DFT results

monoclinic MgCuIn3 in P21/c was studied in r2SCAN, where its energy above hull equals 62 meV/atom, its cohesive energy equals 2.60 eV/atom, its states at Fermi level equals 0.30 per eV per atom, its unenhanced Sommerfeld coefficient equals 3.55 mJ/(mol K²) and its density equals 6.85 g/cm³.

monoclinic La2IrAgAl in P21/m was studied in r2SCAN, where its energy above hull equals 64 meV/atom, its cohesive energy equals 4.87 eV/atom, its states at Fermi level equals 0.74 per eV per atom, its unenhanced Sommerfeld coefficient equals 8.70 mJ/(mol K²), its density equals 8.09 g/cm³ and its formation energy with spin-orbit coupling equals -0.579 eV/atom.

Within r2SCAN, tetragonal Zr2MnRu in P4/mmm is found to have an energy above hull of 90 meV/atom, a cohesive energy of 5.56 eV/atom, a states at Fermi level of 0.76 per eV per atom, an unenhanced Sommerfeld coefficient of 7.20 mJ/(mol K²) and a density of 7.98 g/cm³.

Within r2SCAN+rVV10, hexagonal Y6VBi2 in P-62m is found to have an energy above hull of 15 meV/atom, a cohesive energy of 4.52 eV/atom, a states at Fermi level of 0.53 per eV per atom, an unenhanced Sommerfeld coefficient of 11.34 mJ/(mol K²), a density of 6.36 g/cm³ and a formation energy with spin-orbit coupling of -0.495 eV/atom.

Within r2SCAN+U+rVV10, Rb3Ag2NiCl8 in P-3m1 is found to have an energy above hull of 110 meV/atom, a states at Fermi level of 0.17 per eV per atom, an unenhanced Sommerfeld coefficient of 5.7 mJ/(mol K²) and a density of 3.51 g/cm³.

Within r2SCAN, orthorhombic LiUZrS4 in Imma is found to have an energy above hull of 39 meV/atom, a cohesive energy of 5.30 eV/atom, a states at Fermi level of 0.30 per eV per atom, an unenhanced Sommerfeld coefficient of 4.97 mJ/(mol K²), a density of 4.65 g/cm³ and a formation energy with spin-orbit coupling of -1.791 eV/atom.

Within r2SCAN, monoclinic La2Pm3PuN6 in C2/m (remark: 4f levels left out) is found to have an energy above hull of 14 meV/atom, a states at Fermi level of 0.31 per eV per atom, an unenhanced Sommerfeld coefficient of 8.9 mJ/(mol K²), a density of 8.49 g/cm³ and a net moment without 4f moments of 0.00 μB per formula unit.

Within r2SCAN, orthorhombic LaCo2Ga5 in Immm is found to have an energy above hull of 25 meV/atom, a cohesive energy of 3.86 eV/atom, a states at Fermi level of 0.49 per eV per atom, an unenhanced Sommerfeld coefficient of 9.28 mJ/(mol K²) and a density of 7.48 g/cm³.

Within r2SCAN, orthorhombic ZrTi3 in Cmcm is found to have an energy above hull of 71 meV/atom, a cohesive energy of 4.86 eV/atom, a states at Fermi level of 0.87 per eV per atom, an unenhanced Sommerfeld coefficient of 8.20 mJ/(mol K²) and a density of 5.16 g/cm³.

tetragonal CaNiCN in P4/nmm was studied in r2SCAN, where its energy above hull equals 45 meV/atom, its cohesive energy equals 5.36 eV/atom, its states at Fermi level equals 0.30 per eV per atom, its unenhanced Sommerfeld coefficient equals 2.88 mJ/(mol K²) and its density equals 4.71 g/cm³.

Within r2SCAN, monoclinic NbV5Ga6 in P2/m is found to have an energy above hull of 42 meV/atom, a cohesive energy of 4.18 eV/atom, a states at Fermi level of 0.51 per eV per atom, an unenhanced Sommerfeld coefficient of 14.3 mJ/(mol K²) and a density of 7.20 g/cm³.

Within r2SCAN, tetragonal CaRuO3 in I4/mcm is found to have an energy above hull of 53 meV/atom, a cohesive energy of 5.40 eV/atom, a states at Fermi level of 0.26 per eV per atom, an unenhanced Sommerfeld coefficient of 3.05 mJ/(mol K²) and a density of 5.50 g/cm³. In the lab, CaRuO3 (Pnma) shows a Sommerfeld coefficient of 73 mJ/(mol K²) (from the specific heat).

tetragonal Sr2CdZn4Sn3 in P-4m2 was studied in r2SCAN, where its energy above hull equals 13 meV/atom, its cohesive energy equals 2.43 eV/atom, its states at Fermi level equals 0.28 per eV per atom, its unenhanced Sommerfeld coefficient equals 6.7 mJ/(mol K²), its density equals 6.34 g/cm³ and its formation energy with spin-orbit coupling equals -0.396 eV/atom.

Within r2SCAN+rVV10, rhombohedral HgBiAs in R3m is found to have an energy above hull of 104 meV/atom, a cohesive energy of 2.04 eV/atom, a states at Fermi level of 0.17 per eV per atom, an unenhanced Sommerfeld coefficient of 1.20 mJ/(mol K²), a density of 9.11 g/cm³ and a formation energy with spin-orbit coupling of 0.123 eV/atom.

Within r2SCAN, monoclinic Mg4Pt2Ga3 in C2/m is found to have an energy above hull of 68 meV/atom, a cohesive energy of 3.54 eV/atom, a states at Fermi level of 0.25 per eV per atom, an unenhanced Sommerfeld coefficient of 5.31 mJ/(mol K²), a density of 7.23 g/cm³ and a formation energy with spin-orbit coupling of -0.556 eV/atom.

Within r2SCAN, monoclinic V2NiPd8 in C2/m is found to have an energy above hull of 53 meV/atom, a cohesive energy of 4.43 eV/atom, a states at Fermi level of 0.67 per eV per atom, an unenhanced Sommerfeld coefficient of 17.4 mJ/(mol K²) and a density of 10.63 g/cm³.

rhombohedral Sc6VO12 in R-3 was studied in r2SCAN, where its energy above hull equals 100 meV/atom, its cohesive energy equals 6.74 eV/atom, its states at Fermi level equals 0.43 per eV per atom, its unenhanced Sommerfeld coefficient equals 19.4 mJ/(mol K²) and its density equals 4.06 g/cm³.

Within r2SCAN, NiAs-type TiAs in P63/mmc is found to have an energy above hull of 7 meV/atom, a cohesive energy of 4.83 eV/atom, a states at Fermi level of 0.80 per eV per atom, an unenhanced Sommerfeld coefficient of 3.76 mJ/(mol K²) and a density of 5.78 g/cm³.

CuNiMnTe3 in P21/m was studied in r2SCAN+rVV10, where its energy above hull equals 39 meV/atom, its cohesive energy equals 3.61 eV/atom, its states at Fermi level equals 0.43 per eV per atom, its unenhanced Sommerfeld coefficient equals 6.06 mJ/(mol K²), its density equals 6.79 g/cm³ and its formation energy with spin-orbit coupling equals -0.269 eV/atom.

orthorhombic AlTa3Te6 in Pnma was studied in r2SCAN+rVV10, where its energy above hull equals 7 meV/atom, its cohesive energy equals 4.83 eV/atom, its states at Fermi level equals 0.49 per eV per atom, its unenhanced Sommerfeld coefficient equals 11.6 mJ/(mol K²), its density equals 8.34 g/cm³ and its formation energy with spin-orbit coupling equals -0.446 eV/atom.

monoclinic PuSeS in P21/c was studied in r2SCAN, where its energy above hull equals 4 meV/atom, its cohesive energy equals 4.67 eV/atom, its states at Fermi level equals 0.64 per eV per atom, its unenhanced Sommerfeld coefficient equals 4.50 mJ/(mol K²), its density equals 8.74 g/cm³ and its formation energy with spin-orbit coupling equals -1.730 eV/atom.

GdRu2Al10 in Cmcm was studied in r2SCAN, where its energy above hull equals 0.0 meV/atom, its cohesive energy equals 4.60 eV/atom, its states at Fermi level equals 0.23 per eV per atom, its unenhanced Sommerfeld coefficient equals 7.2 mJ/(mol K²) and its density equals 4.98 g/cm³.

Within r2SCAN, orthorhombic ZrTa2N4 in Cmcm is found to have an energy above hull of 35 meV/atom, a cohesive energy of 7.27 eV/atom, a states at Fermi level of 0.43 per eV per atom, an unenhanced Sommerfeld coefficient of 7.14 mJ/(mol K²), a density of 10.8 g/cm³ and a formation energy with spin-orbit coupling of -1.441 eV/atom.

Within r2SCAN, tetragonal Ba2Cu3InGe4 in P-4m2 is found to have an energy above hull of 58 meV/atom, a cohesive energy of 3.71 eV/atom, a states at Fermi level of 0.34 per eV per atom, an unenhanced Sommerfeld coefficient of 8.1 mJ/(mol K²) and a density of 6.81 g/cm³.

Within r2SCAN, rhombohedral Mg2Au4ZnSn in R-3m is found to have an energy above hull of 61 meV/atom, a cohesive energy of 3.09 eV/atom, a states at Fermi level of 0.25 per eV per atom, an unenhanced Sommerfeld coefficient of 4.64 mJ/(mol K²), a density of 11.79 g/cm³ and a formation energy with spin-orbit coupling of -0.355 eV/atom.

Within r2SCAN, orthorhombic ErMnGe in Pnma is found to have an energy above hull of 0.0 meV/atom, a states at Fermi level of 0.77 per eV per atom, an unenhanced Sommerfeld coefficient of 5.46 mJ/(mol K²), a density of 8.46 g/cm³ and a net moment without 4f moments of 0.00 μB per formula unit.

Pt2AuGe4 in R-3m was studied in r2SCAN, where its energy above hull equals 61 meV/atom, its cohesive energy equals 4.56 eV/atom, its states at Fermi level equals 0.32 per eV per atom, its unenhanced Sommerfeld coefficient equals 5.32 mJ/(mol K²), its density equals 11.31 g/cm³ and its formation energy with spin-orbit coupling equals -0.223 eV/atom.

Within r2SCAN, tetragonal HfNb2Ga2 in P4/mbm is found to have an energy above hull of 21 meV/atom, a cohesive energy of 5.46 eV/atom, a states at Fermi level of 0.61 per eV per atom, an unenhanced Sommerfeld coefficient of 7.15 mJ/(mol K²), a density of 9.61 g/cm³ and a formation energy with spin-orbit coupling of -0.481 eV/atom.

orthorhombic Pd3BiSb2 in Cmcm was studied in r2SCAN, where its energy above hull equals 1 meV/atom, its cohesive energy equals 3.67 eV/atom, its states at Fermi level equals 0.42 per eV per atom, its unenhanced Sommerfeld coefficient equals 5.94 mJ/(mol K²), its density equals 10.04 g/cm³ and its formation energy with spin-orbit coupling equals -0.366 eV/atom.

orthorhombic BaIr2Al3 in Cmcm was studied in r2SCAN, where its energy above hull equals 2 meV/atom, its cohesive energy equals 5.31 eV/atom, its states at Fermi level equals 0.45 per eV per atom, its unenhanced Sommerfeld coefficient equals 6.30 mJ/(mol K²), its density equals 8.46 g/cm³ and its formation energy with spin-orbit coupling equals -0.785 eV/atom.

Within r2SCAN, orthorhombic ScIr6Ga5 in Cmmm is found to have an energy above hull of 8 meV/atom, a cohesive energy of 5.67 eV/atom, a states at Fermi level of 0.30 per eV per atom, an unenhanced Sommerfeld coefficient of 8.5 mJ/(mol K²), a density of 15.06 g/cm³ and a formation energy with spin-orbit coupling of -0.562 eV/atom.

Within r2SCAN+rVV10, K2TlS2 in Cmc21 is found to have an energy above hull of 61 meV/atom, a cohesive energy of 3.02 eV/atom, a states at Fermi level of 0.13 per eV per atom, an unenhanced Sommerfeld coefficient of 1.50 mJ/(mol K²), a density of 3.95 g/cm³ and a formation energy with spin-orbit coupling of -0.937 eV/atom.